Calculated properties

| compound | symmetry | system | functional | remark | result | measured |
|---|---|---|---|---|---|---|
| C₃₂H₂₆N₂O₄ | #2 | - | r2SCAN+rVV10 | - | effective electron mass at 13° to the [1−10] direction 0.87 m0; effective electron mass at 23° to the [110] direction 2.2 m0; electron m* at 2° relative to the a–b plane normal 40 m0 | - |
| ilmenite-type CaSnO₃ (01-12)/GaS (0001) heterointerface, lattice match 2 | - | - | r2SCAN+rVV10 with HSE06 band edges | - | valence band offset E_v(film) − E_v(substrate) -0.900 eV; conduction band offset E_c(film) − E_c(substrate) 1.63 eV | - |
| HfV₂Ga₄(101) | #139 | 8.0 Å thin film | r2SCAN | - | vacuum work function 4.7 eV | - |
| ZrBiSe | #71 | - | MS-PBEl | - | average DOS within approximately ±0.2 eV of the Fermi level 0.249 states/eV per atom | - |
| Ta3In | P4/mmm | (110) surface, 9.6 Å film | r2SCAN+D3(BJ) | - | calculated band gap E_g 0.0 eV | - |
| SrNi4C2 | Cmmm | - | r2SCAN | - | real dielectric function ε_1(633 nm) 0.17; imaginary part of the dielectric function at 633 nm 13 | - |
| AgGaTe2 | P21/c | - | r2SCAN+rVV10 | - | G 16.2 GPa; Young's modulus 43.2 GPa; Poisson's ratio ν 0.33; mass per unit volume 6.12 g cm⁻³; inverse volume compressibility 42.6 GPa; elastic anisotropy index Aᵁ 0.44 | AgGaTe2 (I-42d): bulk modulus 41.21 GPa (powder); AgGaTe2 (chalcopyrite, I-42d): density 6.08 g/cm³ (298 K) |
| Ag₃BiMg₂O₆(10-10) | #167 | - | r2SCAN | - | specific surface energy 1.1 J/m² | - |
| LaPdSbO₆ | #149 | T = 300 K | r2SCAN | - | heat-carrier mean free path (median) 33 nm; median velocity of the phonons responsible for heat conduction 2.6 km/s; median τ_ph (heat carriers) 13 ps | - |
| BaYAgSe₃ | #63 | interstitial hydrogen | r2SCAN, against HSE06's band edges | - | donor depth below E_c 0.86 eV; acceptor CTL w.r.t. VBM 1.25 eV; min(E_T − E_V, E_C − E_T) for the deepest defect level 0.86 eV | - |
| LiPaTa₂O₈ | #12 | - | r2SCAN | - | 2p orbital population per O atom (occupied states) 4.8; normalized first moment of the occupied O 2p projected density of states about the VBM -2.39 eV | - |
| C6H2F4 | P21/c | - | r2SCAN+rVV10 shifted to the HSE06 gap | - | 589 nm refractive index for polarization 28° off the c-axis 1.43; refractive index for 589 nm light polarised parallel to the b-axis 1.82; refractive index at 589 nm in a direction 44° from the a axis 1.85 | - |
| C₁₀H₈CdN₂O₂S₂ | #14 | - | r2SCAN+rVV10 | - | S quadrupolar coupling magnitude 33.2 MHz; highest NQR transition frequency for S 16.9 MHz | - |
| La8Ag2Zn | C2/m | - | r2SCAN | - | elastic constant C44 21.7 GPa; elastic constant C55 10.6 GPa; elastic constant C66 16.8 GPa; elastic constant C15 -1.2 GPa; elastic constant C25 -2.9 GPa; elastic constant C35 -1.4 GPa | - |
| NiPd₄Pt | #10 | - | r2SCAN | - | formation energy from the elements 0.0 eV per atom | - |
| NaCoH₂BP₂O₉ | #14 | - | r2SCAN+U | - | hole effective mass along the b axis 14 m0; hole effective mass along the c axis 17 m0 | - |
| InAlAsBi | #17 | at the lattice parameters of InAlAsSb | LC-ωPBE+SOC | - | calculated direct gap E_g,dir 3.971 eV | - |
| V₂MoPd | #123 | - | MS2 | doubtful: it includes the strain energy of another functional's geometry | formation energy from the elements -0.1 eV per atom | - |
| Ga2Si2O7 | C2/m | - | r2SCAN | doubtful: two programs disagree under PBEsol | lowest zone-center optical phonon frequency (negative if imaginary) 96.39 cm⁻¹ | - |
| La5InSe8 | I-4 | - | r2SCAN+rVV10 | - | distance to the convex hull 16 meV per atom; cohesive energy E_c 5.38 eV per atom; mass per unit volume 6.33 g cm⁻³ | - |
| kyanite (Al₂SiO₅) | - | silver at the aluminum position (site 4 of 4), 1 out of 8 | SevenNet-l3i5+D3(BJ) (machine-learned potential) | - | substitution energy 9.5 eV | - |
| HgCo(SCN)₄ | #82 | - | HSE06 | - | high-frequency dielectric constant ε_∞ 3.56; refractive index (RI) 1.89; refractive index anisotropy (Δn) 0.218; sub-gap reflectivity R 0.094; optical polarizability 31.1 Å³ per formula unit | - |
| Ti₂CoRhAs₂ | #6 | - | r2SCAN | - | G 76.9 GPa; Young's modulus 201 GPa; Poisson's ratio ν 0.31; mass per unit volume 7.24 g cm⁻³; inverse volume compressibility 172 GPa; elastic anisotropy index Aᵁ 0.13 | - |
| Ag₂BeGeS₄ | #82 | aluminum at the germanium position, optimal growth conditions for forming the defect | r2SCAN with HSE06 band edges | - | energy of defect formation with the Fermi level at the gap centre 0.07 eV | - |